DFT results

According to HSE06, dicobalt silicide (Fm-3m, cubic) (+2% biaxial strain in the (001) plane) has an atomic volume of 12 Å3/atom. In experiments on unstrained Co2Si (Pnma), the volume is 10.89 Å³/atom (diffraction).